Q: What does r²SCAN give for monoclinic PdYSi<sub>3</sub> (P2/m, no. 10)?
A: The average Bader volume of Y is 15.2 Å³, the average Bader volume of Pd is 20.9 Å³ and the average Bader volume of Si is 17.7 Å³.

Task: estimate the SCAN+rVV10 result for TiNiCuIn (F-43m).
Answer: average DOS within approximately ±0.2 eV of the Fermi level 0.459 states/eV per atom and Fermi-surface average of v<sub>F</sub> 3.475 10⁵ m/s

Q: What does r²SCAN+rVV10 give for NaCl(110)/ScAlN<sub>2</sub>(110) [wurtzite (10-10)]?
A: The work per unit area to separate the interface into two free surfaces is 0.690 J m⁻², the d<sub>min</sub> (film–substrate) is 2.39 Å and the dipole-induced potential shift at the interface is -0.907 eV.

Task: estimate the r²SCAN result for cubic AlCoMnNb (F-43m, no. 216).
Answer: energy above the ground-state hull 108 meV/atom, cohesive energy E<sub>c</sub> 4.74 eV per atom and crystal density 7.53 g/cm3

Task: estimate the r²SCAN result for rhombohedral ordered MgSe<sub>0.8</sub>Te<sub>0.2</sub> (R3m, no. 160).
Answer: mean atomic volume 27.7 Å³/atom

Q: What does r²SCAN give for orthorhombic NiVTa (Amm2, no. 38)?
A: The lightness in the CIE L*a*b* color space is 81, the colour parameter a* is 2, the yellowness (b*) is 0.00 and the C* (CIELAB color) is 2.

Q: What does r²SCAN give for the random-alloy phase of LaCu<sub>0.75</sub>Rh<sub>0.25</sub>Ge<sub>2</sub> (Cmcm, no. 63)?
A: The alloy mixing energy E<sub>mix</sub> is -3.9 meV/atom, the enthalpic interaction parameter is -0.084 eV per shared site, the crystal density is 7.33 g/cm3 and the V/V<sub>Vegard</sub> − 1 is -0.1 %.

Q: What does r²SCAN give for Na2C3O2 (C2/c)?
A: The 46 component of the elastic stiffness tensor in Voigt notation is 2.8 GPa.

Task: estimate the r²SCAN result for YZrGa3 (Cmcm).
Answer: mean atomic volume 20.1 Å³/atom

Task: estimate the r²SCAN result for tetragonal GaIn<sub>2</sub>AuBa (I4mm, no. 107).
Answer: average Bader charge of Ba 1.28 e, average Bader charge of Au -1.13 e, average Bader charge of In 0.09 e and average Bader charge of Ga -0.33 e

Q: What does r²SCAN give for LuCuO3 (Pnma) (at 600 K)?
A: The cubic-to-harmonic force ratio in percent at classical thermal displacements is 22, the percentage contribution of four-phonon processes to the scattering of heat-carrying phonons is 10 and the percentage of κ<sub>lat</sub> carried by phonon coherences is 12.

Task: estimate the r²SCAN result for CsUTaO6 (Imma).
Answer: mean atomic volume 17.5 Å³/atom

Q: What does r²SCAN+rVV10 give for trigonal YBaLiBr<sub>6</sub> (P-31c, no. 163)?
A: The electron effective mass is 3.50 m₀.

Q: What does r²SCAN+rVV10 give for the (100) surface plane of monoclinic Nb<sub>5</sub>Ta<sub>6</sub> (C2/m, no. 12) (17.6-Å-thick slab)?
A: The work function φ is 3.62 eV.

Task: estimate the DD-RSH-CAM result for V<sub>S</sub> in wurtzite-stannite ZnAg<sub>2</sub>SiS<sub>4</sub> (Wyckoff site 2a, x = 0, y = 0.39, z = 0.85).
Answer: trap level E<sub>t</sub> − E<sub>v</sub> (2+/0) 0.81 eV, trap depth E<sub>c</sub> − E<sub>t</sub> (2+/0) 2.25 eV, trap level E<sub>t</sub> − E<sub>v</sub> (0/-) 2.64 eV, trap depth E<sub>c</sub> − E<sub>t</sub> (0/-) 0.42 eV, trap level E<sub>t</sub> − E<sub>v</sub> (-/2-) 2.78 eV and trap depth E<sub>c</sub> − E<sub>t</sub> (-/2-) 0.28 eV

Q: What does HSE give for CuIn4MnSe8 (R3m)?
A: The net magnetic moment μ is 0.29 μ_B/atom.

Q: What does r²SCAN give for Ru<sub>2</sub>Sm<sub>2</sub>O<sub>7</sub> pyrochlore?
A: The compression modulus is 206 GPa.

Task: estimate the r²SCAN+rVV10 result for tetragonal Al<sub>3</sub>La<sub>4</sub>O<sub>10</sub> (I4/mmm, no. 139).
Answer: crystal density 6.73 g/cm3, energy above the lowest-energy combination of other phases 41 meV/atom, cohesive energy E<sub>c</sub> 6.93 eV per atom and density of states at the Fermi level 0.14 per eV per atom

Task: estimate the r²SCAN+U result for FeScRuO5 (P21/c).
Answer: enthalpy of formation -2.20 eV per atom

Task: estimate the r²SCAN result for monoclinic Ba<sub>2</sub>HoB<sub>2</sub>O<sub>6</sub>Cl (P2<sub>1</sub>/m, no. 11).
Answer: compression modulus 78 GPa

Q: What does r²SCAN give for tetragonal AgCs<sub>2</sub>F<sub>4</sub>?
A: The a is 4.449 Å, the unit cell dimension c is 14.62 Å, the crystal density is 5.163 g/cm3, the mean nearest-neighbour distance is 2.429 Å and the min. internuclear distance is 2.184 Å.
Experimentally, it has a = 4.59, c = 14.213 Å (295 K, neutron powder diffraction).

Task: estimate the HSE result for monoclinic LaAcCs<sub>2</sub>Se<sub>4</sub> (P2/m, no. 10).
Answer: enthalpy of formation -2.01 eV per atom

Q: What does r²SCAN with HSE06 band edges give for V<sub>Cl</sub> in matlockite-type SrClF (P4/nmm, no. 129)?
A: The zero-phonon line energy E<sub>ZPL</sub> for capture of a hole by the defect with charge 0 is 5.53 eV, the structural relaxation energy after a defect of charge 0 captures a hole is 1.11 eV, the mean phonon energy of the q → q + 1 hole-capture transition with q = 0 is 26 meV, the lower limit on the Huang–Rhys factor for hole capture by a center of charge 0 is 43.2, the classical hole capture barrier (q = 0) is 4.43 eV and the emission peak energy for radiative hole capture in charge state 0 is 4.42 eV.

Task: estimate the r²SCAN result for Ag2CdZn3Ga2S8 (P1).
Answer: Ga–S nearest-neighbor distance 2.27 Å, Zn–S nearest-neighbor distance 2.31 Å, Cd–S nearest-neighbor distance 2.51 Å and Ag–S nearest-neighbor distance 2.52 Å

Q: What does HSE06 + spin-orbit coupling give for negative charge carriers (e⁻) in tetragonal Cu<sub>2</sub>YLaO<sub>2</sub>Te<sub>2</sub> (P4mm, no. 99)?
A: The thermoelectric power at 600 K and a carrier density of 1e+18 cm⁻³ is -609 μV K⁻¹, the thermoelectric power at 600 K and a carrier density of 1e+19 cm⁻³ is -411 μV K⁻¹, the thermoelectric power at 600 K and a carrier density of 1e+20 cm⁻³ is -216 μV K⁻¹ and the thermoelectric power at 600 K and a carrier density of 1e+21 cm⁻³ is -69 μV K⁻¹.

Task: estimate the r²SCAN+rVV10 shifted to the HSE06 gap result for hexagonal KAs<sub>4</sub>O<sub>6</sub>At (P6/mmm, no. 191).
Answer: n<sub>⊥c</sub> (λ = 589 nm) 2.30 and refractive index n<sub>c</sub> at 589 nm 2.09

Task: estimate the r²SCAN result for orthorhombic Zn<sub>2</sub>Ag<sub>3</sub> (Fdd2, no. 43).
Answer: interband ε<sub>2</sub> at 0.5 eV 38, interband ε<sub>2</sub> at 0.75 eV 29, interband ε<sub>2</sub> at 1 eV 35, interband ε<sub>2</sub> at 1.25 eV 45, interband ε<sub>2</sub> at 1.5 eV 24 and interband ε<sub>2</sub> at 2 eV 20

Q: What does r²SCAN+rVV10 give for orthorhombic ZnNa<sub>2</sub>H<sub>2</sub>Te (Imm2, no. 44)?
A: The crystal density is 3.46 g/cm3 and the cohesive energy E<sub>c</sub> is 2.34 eV per atom.

Task: estimate the r²SCAN+rVV10 result for tetragonal AuRhBa<sub>2</sub>N (P4/mmm, no. 123).
Answer: 11 component of the elastic stiffness tensor in Voigt notation 109 GPa, 12 component of the elastic stiffness tensor in Voigt notation 29.1 GPa, 13 component of the elastic stiffness tensor in Voigt notation 33.0 GPa, 33 component of the elastic stiffness tensor in Voigt notation 260 GPa, 44 component of the elastic stiffness tensor in Voigt notation 19.2 GPa and 66 component of the elastic stiffness tensor in Voigt notation 18.2 GPa

Task: estimate the HSE result for monoclinic BeRbCsF<sub>4</sub> (P2<sub>1</sub>/m, no. 11).
Answer: computed energy gap 8.71 eV

Q: What does r²SCAN give for Zn2NF (I-42d)?
A: The principal EFG component V<sub>zz</sub> at the Zn site is -17.3 ×10²¹ V/m², the electric field gradient asymmetry η at the zinc nucleus is 0.33, the magnitude of e²qQ/h at the Zn site is 51.0 MHz, the highest zero-field quadrupole resonance frequency of the Zn nuclei is 15.0 MHz, the principal EFG component V<sub>zz</sub> at the N site is 0.39 ×10²¹ V/m² and the electric field gradient asymmetry η at the nitrogen nucleus is 0.00.

Task: estimate the HSE06+D3(BJ) result for orthorhombic AlOCl (Pmmn, no. 59).
Answer: computed energy gap 7.59 eV